DFT results

1. B2 RhY (Pm$\bar{3}$m): GGA-PBEsol α$_V$/3 (300 K) 9.503 10⁻⁶/K, thermodynamic Grüneisen parameter γ$_{th}$ at 300 K 1.651, C$_p$ at 300 K 49.52 J/(mol K), absolute entropy at 298.15 K 77.94 J/(mol K)
2. hexagonal NiTa$_3$S$_6$ (P6$_3$/mcm), double counting: fixed, kelvin: 600: PBEsol+DMFT at 600 K with a fixed double counting magnetic-ion share of the DMFT DOS at the gap edge where that share is smaller (0 if gapless or if a wide band sets the gap) 0.0 %, electronic heat capacity coefficient by DMFT 36 mJ/(mol K²)
3. hexagonal K$_6$NaAuSe$_3$ (P6$_3$mc): a learned potential, quasi-harmonic to first order, at constant pressure, on a structure that the potential relaxed and DFT didn't MLIP-predicted specific heat at constant pressure at 300 K 275 J/(mol K)
4. tetragonal Tm$_4$PdCuHg$_2$ (P4/mmm): a learned potential, quasi-harmonic to first order, at constant pressure, on a structure that the potential relaxed and DFT didn't MLIP-predicted specific heat at constant pressure at 300 K 201.6 J/(mol K)
5. Ca4HF8 (R-3m): r²SCAN, harmonic, at constant volume isochoric heat capacity at 298 K from r2SCAN harmonic lattice dynamics 274 J/(mol K)
6. NiVS2 (P2/c), double counting: fixed, kelvin: 600: PBEsol+DMFT at 600 K with a fixed double counting magnetic-ion share of the DMFT DOS at the gap edge where that share is smaller (0 if gapless or if a wide band sets the gap) 0.0 %, electronic heat capacity coefficient by DMFT 34.8 mJ/(mol K²)
7. rock salt ZrN (Fm$\bar{3}$m): r²SCAN with the coupling to phonons r2SCAN Sommerfeld coefficient 2.82 mJ/(mol K²); vs experimental value: Sommerfeld coefficient 2.66 mJ/(mol K²) (nearly stoichiometric composition)
8. orthorhombic PdAs$_2$ (Pnnm): PBEsol, quasi-harmonic to first order, at constant pressure molar heat capacity C$_p$ at 300 K using the PBEsol functional 71.7 J/(mol K)
9. Lu2ThO4F2 (P-3m1), element: Th: PBEsol, harmonic, at constant volume harmonic C$_v$(298 K) from PBEsol 186.3 J/(mol K)
10. cubic ScAg$_2$In (Fm$\bar{3}$m): PET-OMAD-S (machine-learned potential) lowest zone-center optical phonon frequency (negative if imaginary) 98.50 cm-1, α$_V$/3 (300 K) 17.57 10⁻⁶/K, thermodynamic Grüneisen parameter γ$_{th}$ at 300 K 2.245, C$_p$ at 300 K 99.88 J/(mol K), absolute entropy at 298.15 K 167.16 J/(mol K)
11. tetragonal Li$_2$SiF$_6$ (P4$_2$/m): PBEsol, harmonic, at constant volume harmonic C$_v$(298 K) from PBEsol 170.1 J/(mol K)
12. cubic Mg$_4$Rh$_3$Au (Im$\bar{3}$m): PET-OMAD-S (machine-learned potential) α$_V$/3 (300 K) 13.64 10⁻⁶/K, thermodynamic Grüneisen parameter γ$_{th}$ at 300 K 1.881, C$_p$ at 300 K 187.04 J/(mol K), absolute entropy at 298.15 K 243.44 J/(mol K)
13. antiperovskite Ca$_3$NGe: PET-OMAD-S (machine-learned potential) lowest zone-center optical phonon frequency (negative if imaginary) 116.4 cm-1, α$_V$/3 (300 K) 12.55 10⁻⁶/K, thermodynamic Grüneisen parameter γ$_{th}$ at 300 K 1.249, C$_p$ at 300 K 115.55 J/(mol K), absolute entropy at 298.15 K 157.10 J/(mol K)
14. orthorhombic NiSiS (Pca2$_1$): PBEsol, harmonic PBEsol first phonon gap edge ratio (upper/lower, 1 if gapless) 1.02, PBEsol zero-point energy 54.0 meV atom⁻¹, PBEsol vibrational entropy S$_{vib}$ at 298 K 60.9 J/(mol K)
15. Li3Au (Fm-3m): PET-OMAD-S (machine-learned potential) lowest zone-center optical phonon frequency (negative if imaginary) 175.9 cm-1, α$_V$/3 (300 K) 34.49 10⁻⁶/K, thermodynamic Grüneisen parameter γ$_{th}$ at 300 K 1.572, C$_p$ at 300 K 92.12 J/(mol K), absolute entropy at 298.15 K 121.04 J/(mol K)
16. orthorhombic GdIrH$_2$ (Cmcm), element: H: a learned potential, harmonic, on a structure that the potential relaxed and DFT didn't ω$_{upper}$/ω$_{lower}$ of the lowest phonon gap (MLIP, 1 if none) 4.94, zero-point energy from a machine-learned potential 124.4 meV atom⁻¹, vibrational entropy at 298 K from a machine-learning potential 86.8 J/(mol K), average vibrational frequency of H from a machine-learning potential 1225 cm-1, single-axis rms vibrational amplitude of hydrogen at 298 K with a machine learning interatomic potential 0.138 Å
17. rhombohedral ordered Ga$_{0.5}$Al$_{0.5}$N (R$\bar{3}$m): PET-OMAD-S (machine-learned potential) absolute entropy at 298.15 K 29.70 J/(mol K)
18. rhombohedral K$_4$BeSb$_2$ (R$\bar{3}$m), element: K: PBEsol, harmonic PBEsol first phonon gap edge ratio (upper/lower, 1 if gapless) 1.22, PBEsol zero-point energy 24.2 meV atom⁻¹, PBEsol vibrational entropy S$_{vib}$ at 298 K 315.0 J/(mol K), harmonic C$_v$(298 K) from PBEsol 165.2 J/(mol K), phonon band centre of the K sublattice (DFT-PBEsol) 92 cm-1, PBEsol rms displacement of K along one axis at 298 K 0.200 Å
19. trigonal Li$_2$SrS$_2$ (P$\bar{3}$m1): PBEsol, harmonic PBEsol first phonon gap edge ratio (upper/lower, 1 if gapless) 1, PBEsol zero-point energy 43.8 meV atom⁻¹, PBEsol vibrational entropy S$_{vib}$ at 298 K 129.0 J/(mol K)
20. tetragonal AgGaTe$_2$ (I$\bar{4}$2d): PET-OMAD-S (machine-learned potential) α$_V$/3 (300 K) 8.538 10⁻⁶/K, thermodynamic Grüneisen parameter γ$_{th}$ at 300 K 0.882, C$_p$ at 300 K 97.24 J/(mol K), absolute entropy at 298.15 K 178.04 J/(mol K); vs experimental value: linear thermal expansion coefficient 4.2 10⁻⁶/K, standard entropy 186.8 J/(mol K) (298 K, EMF)
21. tetragonal LaAgSb$_2$ (P4/nmm): PET-OMAD-S (machine-learned potential) lowest zone-center optical phonon frequency (negative if imaginary) 47.86 cm-1, α$_V$/3 (300 K) 15.34 10⁻⁶/K, thermodynamic Grüneisen parameter γ$_{th}$ at 300 K 1.898, C$_p$ at 300 K 100.44 J/(mol K), absolute entropy at 298.15 K 186.28 J/(mol K); vs experimental value: linear thermal expansion coefficient 15 10⁻⁶/K (single crystal, 300 K, capacitive dilatometry of Bud'ko et al.)
22. cubic Th$_3$Pt$_3$Sb$_4$ (I$\bar{4}$3d), element: Sb: r²SCAN, harmonic, at constant volume isochoric heat capacity at 298 K from r2SCAN harmonic lattice dynamics 243 J/(mol K)
23. tetragonal ordered BaTe$_{0.5}$Se$_{0.5}$ (P4/mmm): LDA α$_V$/3 (300 K) 14.09 10⁻⁶/K, thermodynamic Grüneisen parameter γ$_{th}$ at 300 K 1.525, C$_p$ at 300 K 50.00 J/(mol K), absolute entropy at 298.15 K 95.30 J/(mol K)
24. γ''-NbNi3 (I4/mmm): GGA-PBEsol absolute entropy at 298.15 K 114.96 J/(mol K)